Computed values

formula; symmetry; case; functional; remark; result; measured
monoclinic ordered Ge0.75Sn0.25O2; C2/m, no. 12; -; GGA-PBEsol; -; "minimum optical phonon frequency ω_min at the Γ point (imaginary modes negative) 134.2 1/cm; average linear thermal expansion coefficient at room temperature 5.374 ppm/K; Grüneisen constant γ at room temperature 1.159; constant-pressure heat capacity at room temperature 53.79 J/(mol K); 298.15 K entropy 46.02 J/(mol K)"; -
Tl2Pd2US4; C2/m; -; r2SCAN meta-GGA; -; "energy above the convex hull 55 meV atom⁻¹; cohesive energy 4.17 eV per atom; electronic density of states at the Fermi level N(E_F) 0.20 per eV per atom; unenhanced Sommerfeld coefficient γ 4.23 mJ/(mol K²); density ρ 7.80 g/cc; ΔE_f with SOC -0.848 eV per atom"; -
RbLiMoO4; Cc; -; r2SCAN meta-GGA; -; "S_vib at 50 K 28.7 J/(mol K); S_vib at 100 K 68.6 J/(mol K); S_vib at 200 K 132.3 J/(mol K); S_vib at 298 K 181.3 J/(mol K); S_vib at 600 K 284.2 J/(mol K); S_vib at 1000 K 368.9 J/(mol K)"; -
melt-quenched amorphous W0.5B0.26Ta0.24; -; -; r2SCAN meta-GGA; a learned potential made the glass; "vibrational entropy (300 K) 3.62 k_B per atom; ZPE 45.2 meV atom⁻¹"; -
orthorhombic Pt6Co5W; Cmmm, no. 65; -; r2SCAN meta-GGA; -; "energy above the convex hull 27 meV atom⁻¹; cohesive energy 5.63 eV per atom; electronic density of states at the Fermi level N(E_F) 0.52 per eV per atom; unenhanced Sommerfeld coefficient γ 14.6 mJ/(mol K²); density ρ 16.66 g/cc; ΔE_f with SOC -0.149 eV per atom"; -
orthorhombic Nb2MgO6; Pbcn, no. 60; -; r²SCAN, quasi-harmonic to first order, at constant pressure, with the electrons' part, if any; -; heat capacity at constant pressure at room temperature (r2SCAN) 167.4 J/(mol K); -
trigonal VMoC2(10-10) surface; P-3m1, no. 164; 5.0 Å thick layer; PBEsol+DMFT; -; electronic heat capacity coefficient 4.096 mJ/(mol K²); -
tetragonal Co4Si5; I4/mmm, no. 139; -; PBEsol+DMFT; -; electronic heat capacity coefficient 10.503 mJ/(mol K²); -
Ba2OsO3N; Cmcm; -; r²SCAN, quasi-harmonic to first order, at constant pressure, with the electrons' part, if any; -; heat capacity at constant pressure at room temperature (r2SCAN) 146.3 J/(mol K); -
cubic CrMo; Pm-3m, no. 221; -; r2SCAN meta-GGA; -; "energy above the convex hull 177 meV atom⁻¹; cohesive energy 4.38 eV per atom; electronic density of states at the Fermi level N(E_F) 0.51 per eV per atom; unenhanced Sommerfeld coefficient γ 2.42 mJ/(mol K²); density ρ 8.99 g/cc"; -
trigonal Pt2YBaP2; P-3m1, no. 164; -; r2SCAN meta-GGA; -; "energy above the convex hull 16 meV atom⁻¹; cohesive energy 5.42 eV per atom; electronic density of states at the Fermi level N(E_F) 0.19 per eV per atom; unenhanced Sommerfeld coefficient γ 2.70 mJ/(mol K²); density ρ 8.72 g/cc; ΔE_f with SOC -1.357 eV per atom"; -
monoclinic Pm3PrCe2N6; C2/m, no. 12; -; r2SCAN meta-GGA; -; "energy above the convex hull 0.0 meV atom⁻¹; electronic density of states at the Fermi level N(E_F) 0.40 per eV per atom; unenhanced Sommerfeld coefficient γ 11.3 mJ/(mol K²); density ρ 7.82 g/cc; net magnetic moment excluding the Pr and Pm 4f moments 0.00 μB per formula unit"; -
cubic InCuIrMg; F-43m, no. 216; -; r2SCAN meta-GGA; -; "energy above the convex hull 90 meV atom⁻¹; cohesive energy 4.00 eV per atom; electronic density of states at the Fermi level N(E_F) 0.39 per eV per atom; unenhanced Sommerfeld coefficient γ 3.68 mJ/(mol K²); density ρ 10.37 g/cc; ΔE_f with SOC -0.205 eV per atom"; -
B33 PtHf; Cmcm, no. 63; -; r2SCAN meta-GGA; -; "energy above the convex hull 0.0 meV atom⁻¹; cohesive energy 7.24 eV per atom; electronic density of states at the Fermi level N(E_F) 0.40 per eV per atom; unenhanced Sommerfeld coefficient γ 1.88 mJ/(mol K²); density ρ 16.63 g/cc; ΔE_f with SOC -1.218 eV per atom"; formation enthalpy = -226 kJ/mol (experimental value quoted from Gachon et al.)
Nb4SnC2Bi; P-6m2; -; r2SCAN meta-GGA; -; "energy above the convex hull 83 meV atom⁻¹; cohesive energy 6.19 eV per atom; electronic density of states at the Fermi level N(E_F) 0.47 per eV per atom; unenhanced Sommerfeld coefficient γ 8.80 mJ/(mol K²); density ρ 9.18 g/cc; ΔE_f with SOC -0.373 eV per atom"; -
tetragonal SnIn2ZnSr; I4mm, no. 107; -; r2SCAN meta-GGA; -; "energy above the convex hull 10 meV atom⁻¹; cohesive energy 2.67 eV per atom; electronic density of states at the Fermi level N(E_F) 0.21 per eV per atom; unenhanced Sommerfeld coefficient γ 2.55 mJ/(mol K²); density ρ 6.26 g/cc; ΔE_f with SOC -0.403 eV per atom"; -
orthorhombic Cu3Y2Si; Fmmm, no. 69; -; r2SCAN meta-GGA; -; "energy above the convex hull 42 meV atom⁻¹; cohesive energy 4.55 eV per atom; electronic density of states at the Fermi level N(E_F) 0.65 per eV per atom; unenhanced Sommerfeld coefficient γ 9.18 mJ/(mol K²); density ρ 5.96 g/cc"; -
tetragonal IrCaBN; P4/nmm, no. 129; -; r2SCAN meta-GGA; -; "energy above the convex hull 74 meV atom⁻¹; cohesive energy 6.01 eV per atom; electronic density of states at the Fermi level N(E_F) 0.33 per eV per atom; unenhanced Sommerfeld coefficient γ 3.08 mJ/(mol K²); density ρ 8.10 g/cc; ΔE_f with SOC -0.962 eV per atom"; -
SrRh6SbAs3; P-6m2; -; r2SCAN meta-GGA; -; "energy above the convex hull 32 meV atom⁻¹; cohesive energy 4.79 eV per atom; electronic density of states at the Fermi level N(E_F) 0.52 per eV per atom; unenhanced Sommerfeld coefficient γ 13.5 mJ/(mol K²); density ρ 9.59 g/cc; ΔE_f with SOC -0.642 eV per atom"; -
cubic Zn2Pd6B; Fm-3m, no. 225; -; r2SCAN meta-GGA; -; "energy above the convex hull 2 meV atom⁻¹; cohesive energy 4.16 eV per atom; electronic density of states at the Fermi level N(E_F) 0.26 per eV per atom; unenhanced Sommerfeld coefficient γ 5.58 mJ/(mol K²); density ρ 10.25 g/cc"; -
L21 Ru2VSi; -; at 7.5 GPa; PBEsol+DMFT; not the ground state; electronic heat capacity coefficient 13.780 mJ/(mol K²); -
MgZrO3; R-3; -; r2SCAN meta-GGA; -; "S_vib at 50 K 3.0 J/(mol K); S_vib at 100 K 15.0 J/(mol K); S_vib at 200 K 51.0 J/(mol K); S_vib at 298 K 85.0 J/(mol K); S_vib at 600 K 160.0 J/(mol K); S_vib at 1000 K 220.5 J/(mol K)"; -
monoclinic GeSiSe3; C2/m, no. 12; -; r²SCAN+rVV10; -; "constant-volume heat capacity at 50 K 42.5 J/(mol K); constant-volume heat capacity at 100 K 77.0 J/(mol K); constant-volume heat capacity at 200 K 105.0 J/(mol K); constant-volume heat capacity at 298 K 114.5 J/(mol K); constant-volume heat capacity at 600 K 122.0 J/(mol K); constant-volume heat capacity at 1000 K 123.5 J/(mol K)"; -
tetragonal Al3MgSc12; P4/mmm, no. 123; -; r2SCAN meta-GGA; -; "energy above the convex hull 42 meV atom⁻¹; cohesive energy 3.99 eV per atom; electronic density of states at the Fermi level N(E_F) 0.85 per eV per atom; unenhanced Sommerfeld coefficient γ 32.2 mJ/(mol K²); density ρ 2.97 g/cc"; -